DFT-HSE06 predicts that NaHf2Cl6 in P-31m has a density of states within about 0.2 eV of the Fermi level of 0.698 states/eV per atom.
DFT-r2SCAN gives Ge1 Ni1 in P4/nmm (at the lattice parameters of NiSi) a density of states within about 0.2 eV of the Fermi level of 0.260 states/eV per atom and a mean Fermi velocity of 6.769 10⁵ m/s.
DFT-r2SCAN gives Au1 Co1 Cu3 In1 in P3m1 (at the lattice parameters of PdAuCu3In) a density of states within about 0.2 eV of the Fermi level of 0.369 states/eV per atom, a spin polarisation near the Fermi level of -21.08 % and a largest spin moment on one atom of 1.972 μB.
DFT-PBEsol predicts that Ga1 Rh7 in Fm-3m (remark: doubtful) has a density of states within about 0.2 eV of the Fermi level of 1.090 states/eV per atom.
DFT (LDA) predicts that Mg2 Pd3 Zn1 in P4/mmm has a density of states within about 0.2 eV of the Fermi level of 0.293 states/eV per atom.
DFT-r2SCAN predicts that C1 Ta1 in P63/mmc has a density of states within about 0.2 eV of the Fermi level of 0.388 states/eV per atom and a mean Fermi velocity of 6.845 10⁵ m/s.
HSEsol gives hcp Ag in P63/mmc a density of states within about 0.2 eV of the Fermi level of 0.246 states/eV per atom and a mean Fermi velocity of 14.48 10⁵ m/s.
MS-PBEl predicts that P1 Sc1 Zr1 in P4/nmm (at the lattice parameters of ScTiP) has a density of states within about 0.2 eV of the Fermi level of 0.752 states/eV per atom.
DFT-PBEsol gives NaCl-type InSe a density of states within about 0.2 eV of the Fermi level of 0.484 states/eV per atom and a mean Fermi velocity of 8.748 10⁵ m/s.
DFT-HSE06 gives Ga1 La2 Si3 in Pmm2 (remark: doubtful: differences from other cells or methods may come from unequal k-meshes, smearings or other settings) a density of states within about 0.2 eV of the Fermi level of 0.400 states/eV per atom.
PBEsol+SOC predicts that Mo2 N1 in R-3m (8 GPa) has a density of states within about 0.2 eV of the Fermi level of 0.558 states/eV per atom and a mean Fermi velocity of 4.130 10⁵ m/s.
HISS predicts that Ga1 Hf1 Ni1 Pt1 in P-6m2 has a density of states within about 0.2 eV of the Fermi level of 0.309 states/eV per atom.
WC gives rhombohedral LaCuO3 (-1.2% uniaxial strain parallel to [11-20]) a density of states within about 0.2 eV of the Fermi level of 0.275 states/eV per atom, an energy relative to the unstrained cell of 0.303 meV/atom and a uniaxial stress, positive in tension of -0.939 GPa.
vdW-DF3-opt2 gives Sn1 Y1 Zn1 in P63/mmc (+1% (0001) biaxial strain) a density of states within about 0.2 eV of the Fermi level of 0.500 states/eV per atom.
SCAN+rVV10 predicts that LaPt2Ge2 in I4/mmm (on the lattice of LaNi2Ge2) has a density of states within about 0.2 eV of the Fermi level of 0.622 states/eV per atom.
DFT-HSE06 gives As2 Rh2 Sr1 in I4/mmm (+2.4% uniaxial strain parallel to [001]) a density of states within about 0.2 eV of the Fermi level of 0.354 states/eV per atom, an energy relative to the unstrained cell of 2.534 meV/atom and a uniaxial stress, positive in tension of 1.787 GPa.
DFT-PBEsol gives Al4 Ni3 Ru2 Ti1 in P4mm a density of states within about 0.2 eV of the Fermi level of 0.487 states/eV per atom.
SCAN gives CaF2-type CoSi2 a density of states within about 0.2 eV of the Fermi level of 0.322 states/eV per atom and a mean Fermi velocity of 7.914 10⁵ m/s.
r²SCAN+D3(BJ) predicts that MgAuSb in F-43m (-2% biaxial strain in the (001) plane) has a density of states within about 0.2 eV of the Fermi level of 0.125 states/eV per atom.
DFT-PBEsol predicts that the (110) surface of Zr3TaSi2 in Fmm2 (4.5 Å film) has a density of states within about 0.2 eV of the Fermi level of 0.918 states/eV per atom.
DFT-PBEsol gives the Ag1 Co4 Se8 (0 0 1) surface in F-43m (slab thickness = 10.0 Å) a density of states within about 0.2 eV of the Fermi level of 0.669 states/eV per atom.
TPSS predicts that Al3 Co1 Ir1 Ni1 Zr3 in P-6 has a density of states within about 0.2 eV of the Fermi level of 0.523 states/eV per atom.
DFT (LDA) gives Cu1 Ir1 Sr2 in R3m a density of states within about 0.2 eV of the Fermi level of 0.600 states/eV per atom and a mean Fermi velocity of 2.409 10⁵ m/s.
r²SCAN+D3(BJ)-ATM gives Ti4 Zn1 in I4/mmm (+1.2% (100) biaxial strain) a density of states within about 0.2 eV of the Fermi level of 1.197 states/eV per atom, an energy relative to the unstrained cell of 2.726 meV/atom and a mean in-plane stress, positive in tension of 2.368 GPa.
HSE12 gives Ag3 Ca1 Mg2 in P4/mmm a density of states within about 0.2 eV of the Fermi level of 0.299 states/eV per atom, a shear modulus (Hill average) of 21.56 GPa, a Young's modulus (Hill average) of 56.72 GPa, an elastic constant C11 of 64.31 GPa, an elastic constant C12 of 42.09 GPa and an elastic constant C13 of 44.66 GPa.
PBEsol+SOC gives Co2TiAl in P4/mmm a density of states within about 0.2 eV of the Fermi level of 0.641 states/eV per atom, a largest spin moment on one atom of 0.426 μB and a largest orbital moment on one atom, in size of 0.013 μB. As measured, Co2TiAl (Fm-3m) has an ordered moment of 0.35 μB (for Co).
DFT-PBEsol gives Bi2 Cl1 Nd1 O4 in P4/mmm (remark: doubtful: the average over energy may be far from the value at the Fermi level itself, and can even change the other way) a density of states within about 0.2 eV of the Fermi level of 0.863 states/eV per atom.
DFT-HSE06 predicts that Co1 Si2 Ta5 in P-4m2 has a density of states within about 0.2 eV of the Fermi level of 0.486 states/eV per atom, a shear modulus (Hill average) of 75.38 GPa, a Young's modulus (Hill average) of 202.3 GPa, an elastic constant C11 of 384.6 GPa, an elastic constant C12 of 123.4 GPa and an elastic constant C13 of 111.3 GPa.
DFT-r2SCAN predicts that the Ga5 Pd1 Rh4 (1 1 0) surface in P4/mmm (slab thickness = 8.4 Å) has a density of states within about 0.2 eV of the Fermi level of 0.500 states/eV per atom.
LDA (VWN) predicts that Mo1 Ta6 in I4/mmm (6 GPa) has a density of states within about 0.2 eV of the Fermi level of 1.168 states/eV per atom.
DFT (LDA) gives Ti2NbHfSi4 in Pmmm (on the lattice of Ti2NbVSi4) a density of states within about 0.2 eV of the Fermi level of 0.491 states/eV per atom.
BEEF-vdW gives S3 Se2 Sn3 Te1 in P3m1 (-1.6% (0001) biaxial strain) (remark: doubtful: the average over energy may be far from the value at the Fermi level itself, and can even change the other way) a density of states within about 0.2 eV of the Fermi level of 0.161 states/eV per atom.